First-principles data

tetragonal YIr₂Al₂ (P4/nmm) by r²SCAN → formation energy -0.99 eV per atom
tetragonal Fe₈Be₈AlSi₇ (I4mm) by r²SCAN → formation energy -0.21 eV per atom
monoclinic Sr₂Ag(BO₃)₂ (C2/m) by r²SCAN → formation energy -2.50 eV per atom
Bi8TeSe3S2 (Pm) by SevenNet-0 (machine-learned potential) (remark: doubtful: it includes the strain energy of another functional's geometry) → formation energy -0.25 eV per atom
Heusler Co2TiAl (Fm-3m) by GGA-PBE → formation energy -0.62 eV per atom; vs measured: formation enthalpy -220 kJ/mol (powder, 298 K, high-temperature direct synthesis calorimetry)
triclinic Hg₇InS₆Cl₅ (P1̄) by revTPSS → formation energy -0.45 eV per atom
Hf2TiO6 (P21/c) by r²SCAN0 → formation energy -3.70 eV per atom
monoclinic Cd₂In₂BiSbSe₂ (Pm), SL with (m, n) = (1, 1) by PET-OMat-S (machine-learned potential) → formation energy -0.30 eV per atom
tetragonal ZrNbZn₆ (P4/mmm) by r²SCAN → formation energy -0.24 eV per atom
tetragonal CuAl (I4₁/amd) by r²SCAN → formation energy -0.14 eV per atom; vs measured: CuAl (C2/m): formation enthalpy -9.8 kcal/mol (298 K)
RbNaAgH3 (P21/m) by r²SCAN → formation energy -0.12 eV per atom
β-USi₂ by r²SCAN → formation energy -0.43 eV per atom; vs measured: USi2 (phase not stated): formation enthalpy -31 kcal/mol (298 K)
hexagonal Ti₃Pd₃Si₂Ge (P6̄) by r²SCAN → formation energy -0.81 eV per atom
rock-salt NaF by MACE-MPA-0 (a learned potential that was trained on PBE), at its own relaxed structure and not DFT's → formation energy -2.71 eV per atom; vs measured: formation enthalpy -576.5 kJ/mol (rocksalt, 298 K)
VTe5 (Cmcm) by r²SCAN+rVV10 → formation energy -0.20 eV per atom
monoclinic MgZnGe₂O₆ (C2/c) by DFT-LDA (remark: doubtful: it includes the strain energy of another functional's geometry) → formation energy -2.13 eV per atom
C12H9CdN3O4 (P-1) by r²SCAN+rVV10 → formation energy -0.30 eV per atom
trigonal BaMnRuO₆ (P312) by r²SCAN+U → formation energy -1.88 eV per atom
rhombohedral CoHPO₄·H₂O (R3̄) by r²SCAN+U → formation energy -1.68 eV per atom
rhombohedral Zr₃Ni₈In (R3m) by r²SCAN → formation energy -0.41 eV per atom
orthorhombic ScHf₇ (Immm) by r²SCAN → formation energy 0.02 eV per atom
tetragonal BaAg₂S₂ (I4/mmm) by GGA-PBEsol → formation energy -0.90 eV per atom
D022 TiAl₃ (I4/mmm) by GGA-PBEsol → formation energy -0.40 eV per atom; vs measured: formation enthalpy -0.37944 eV/atom (298 K)
tetragonal La₂Pd₄As₃P (P4̄m2) by r²SCAN → formation energy -1.03 eV per atom